Simulation summary

Compound & Space group & System & expt. & Functional & Computed band-gap energy [eV] \\
\hline
IrPbCa$_2$O$_6$ & P2$_1$ & - & - & HSE & 1.24 \\
NbLi$_3$O$_4$ & Cmcm & start: r²SCAN & - & GW (G₀W₀@r2SCAN) & 5.06 \\
GaInCs$_2$F$_6$ & Fm$\bar{3}$m & - & - & HSE & 4.90 \\
HgCaCl$_4$ & P4/nbm & - & - & G0W0 with spin-orbit coupling & 4.96 \\
AgCsSe & P6$_3$/mmc & - & - & GGA-PBE & 0.25 \\
TaNb$_2$CN$_2$ & P3m1 & - & - & r²SCAN & 0.00 \\
LaNaO$_2$ & R$\bar{3}$m & - & - & LAK & 4.74 \\
Sn3W8Se19 & P3 & - & - & HSE & 1.71 \\
cubic BaF$_2$ & Fm$\bar{3}$m & - & band gap 10.59 eV & r2SCAN+rVV10 & 7.30 \\
CoKClF$_3$ & P4bm & - & - & HSE & 2.23 \\
Ca$_2$PI & R$\bar{3}$m & external pressure of 4 GPa & - & GGA-PBEsol & 1.18 \\
TaHfC2 & P-3m1 & - & - & GGA-PBE & 0.00 \\
CsSe2O6 & Fd-3m & - & - & r²SCAN & 0.00 \\
ordered Sc$_{0.875}$In$_{0.125}$N & P2/m & (001) in-plane biaxial strain of +3% & - & GGA-PBE & 0.29 \\
RhTe$_2$ & Pa$\bar{3}$ & - & band gap 0 eV (a metal, no gap) & HSE & 0.00 \\
ZnCuN & F$\bar{4}$3m & - & - & LDA & 0.00 \\
RaLiBr$_3$ & I4/mcm & - & - & HSE & 4.92 \\
ordered Ge$_{0.25}$Si$_{0.75}$ & P3m1 & (0001) in-plane biaxial strain of +0.8% & - & GFN1-xTB (tight binding) & 0.39 \\
rock salt KF & - & (001) biaxial strain, ε$_∥$ = +2%, ε$_⊥$ = 0 & unstrained KF (Fm-3m): band gap 11.0 eV & PBE0@PBE & 8.96 \\
La$_2$O$_2$Se & P$\bar{3}$m1 & - & - & HSE & 3.40 \\
SnCN$_2$ & R$\bar{3}$m & - & - & r²SCAN & 0.52 \\
Ba2ZrTiO6 & P4/mmm & +2% uniaxial strain along [001] & unstrained Ba2ZrTiO6 (alloy, Pm-3m): band gap 3.3 eV (diffuse reflectance) & r²SCAN & 2.20 \\
Rb2SrHfO4 & P2/c & - & - & DD-r2SCANH with spin-orbit coupling & 6.49 \\
Re$_3$Se$_2$Br$_5$ & R3 & - & - & HSE & 2.65 \\